Computed values

Calculations on trirutile zinc tantalate with r2SCAN yield a G of 91 GPa and an E-modulus of 237 GPa. Calculations on lanthanum yttrium tin oxide (La2Y4Sn3O2) (I4/mmm, no. 139) with r2SCAN yield a G of 43.8 GPa, an E-modulus of 110 GPa, a ν of 0.25, a ρ of 5.99 g/cc, a B of 74.0 GPa and an elastic anisotropy index Aᵁ of 0.39. Calculations on Ca2Ir2Si2B (C2/m, no. 12) with r2SCAN yield a G of 61.0 GPa, an E-modulus of 153 GPa, a ν of 0.25, a ρ of 7.12 g/cc, a B of 101 GPa and an elastic anisotropy index Aᵁ of 0.59. Calculations on yttrium rhodium germanide (Y3Rh4Ge4) (Immm, no. 71) with r2SCAN yield a G of 65.0 GPa, an E-modulus of 169 GPa, a ν of 0.30, a ρ of 8.15 g/cc, a B of 142 GPa and an elastic anisotropy index Aᵁ of 0.26. With r2SCAN, we obtain for Tl6UO12 (R-3) a G of 34.9 GPa, an E-modulus of 96.2 GPa, a ν of 0.38, a ρ of 10.2 g/cc, a B of 133 GPa and an elastic anisotropy index Aᵁ of 0.82. With r2SCAN, we obtain for TiTaMn (I4mm) a G of 80.9 GPa, an E-modulus of 212 GPa, a ν of 0.31, a ρ of 10.6 g/cc, a B of 189 GPa and an elastic anisotropy index Aᵁ of 0.80. With r2SCAN, we obtain for VFe (Pm-3m) a G of 95 GPa and an E-modulus of 219 GPa. In the lab, it shows a shear modulus of 65.6 GPa (ultrasonic pulse-echo). Calculations on barium gallium antimonide (Ba3Ga2Sb4) (C2/c, no. 15) with r2SCAN+rVV10 yield a G of 16.1 GPa, an E-modulus of 41.8 GPa, a ν of 0.30, a ρ of 5.37 g/cc, a B of 34.7 GPa and an elastic anisotropy index Aᵁ of 1.6. Calculations on yttrium tungsten silicide (Y2W3Si4) (P2_1/c, no. 14) with r2SCAN yield a G of 110 GPa, an E-modulus of 272 GPa, a ν of 0.24, a ρ of 9.32 g/cc, a B of 176 GPa and an elastic anisotropy index Aᵁ of 0.09. Calculations on NaYMg2Cd4Te8 (P-3m1) with r2SCAN yield a G of 14 GPa and an E-modulus of 37 GPa. Calculations on intermetallic Y4Ru2Zn (R-3m, no. 166) with r2SCAN yield a G of 27.3 GPa, an E-modulus of 73.9 GPa, a ν of 0.35, a ρ of 6.49 g/cc, a B of 83.2 GPa and an elastic anisotropy index Aᵁ of 0.96. Calculations on intermetallic Nb5VMo4 (P4/mmm, no. 123) with r2SCAN yield a G of 64.9 GPa, an E-modulus of 175 GPa, a ν of 0.35, a ρ of 9.01 g/cc, a B of 196 GPa and an elastic anisotropy index Aᵁ of 1.0. With r2SCAN+U, we obtain for Ni(BF4)F (C2/c, no. 15) a G of 23.0 GPa, an E-modulus of 57.4 GPa, a ν of 0.25, a ρ of 3.37 g/cc, a B of 30.9 GPa and an elastic anisotropy index Aᵁ of 3.0. With r2SCAN, we obtain for intermetallic ZrCu6Al6 (Immm, no. 71) a G of 87.1 GPa, an E-modulus of 215 GPa, a ν of 0.24, a ρ of 5.86 g/cc, a B of 136 GPa and an elastic anisotropy index Aᵁ of 0.14. With r2SCAN+rVV10, we obtain for In2S3 (Imm2) a G of 14 GPa and an E-modulus of 37 GPa. With r2SCAN+U, we obtain for Cr2Mo4O9 (Pbcn) a G of 82 GPa and an E-modulus of 218 GPa. With r2SCAN, we obtain for PrTb2ScFe8Si4C4 (C2/c, no. 15) a G of 75 GPa and an E-modulus of 192 GPa. With r2SCAN, we obtain for alpha-cristobalite GeO2 (P41212) a G of 26 GPa and an E-modulus of 54 GPa. In the lab, GeO2 (amorphous) shows a Young's modulus of 43 GPa. In the lab, GeO2 (amorphous, vitreous) shows a shear modulus of 18.1 GPa (298 K). Calculations on EuPt4In (F-43m) with r2SCAN yield a G of 56.0 GPa, an E-modulus of 150 GPa, a ν of 0.34, a ρ of 15.6 g/cc, a B of 160 GPa and an elastic anisotropy index Aᵁ of 0.23. With r2SCAN+U, we obtain for bismuth manganese tin oxide (BiMn2SnO6) (P1, no. 1) a G of 52.1 GPa, an E-modulus of 138 GPa, a ν of 0.33, a ρ of 7.03 g/cc, a B of 126 GPa and an elastic anisotropy index Aᵁ of 0.59. Calculations on potassium hafnium fluoride (Fm-3m, no. 225) with r2SCAN yield a G of 6.5 GPa, an E-modulus of 17.4 GPa, a ν of 0.34, a ρ of 4.00 g/cc, a B of 17.9 GPa and an elastic anisotropy index Aᵁ of 0.07. In experiments on K2HfF6 (C2/c), the density is 4.76 g/cm³. Calculations on intermetallic Y2Au3ZnAl4 (P-4m2, no. 115) with r2SCAN yield a G of 40.9 GPa, an E-modulus of 109 GPa, a ν of 0.33, a ρ of 8.15 g/cc, a B of 107 GPa and an elastic anisotropy index Aᵁ of 0.29. With r2SCAN+rVV10, we obtain for osmium platinum antimonide (OsPtSb6) (C2/m, no. 12) a G of 64 GPa and an E-modulus of 161 GPa. With r2SCAN+U+rVV10, we obtain for Cu2Ge3O8 (C2/m, no. 12) a G of 51 GPa and an E-modulus of 127 GPa.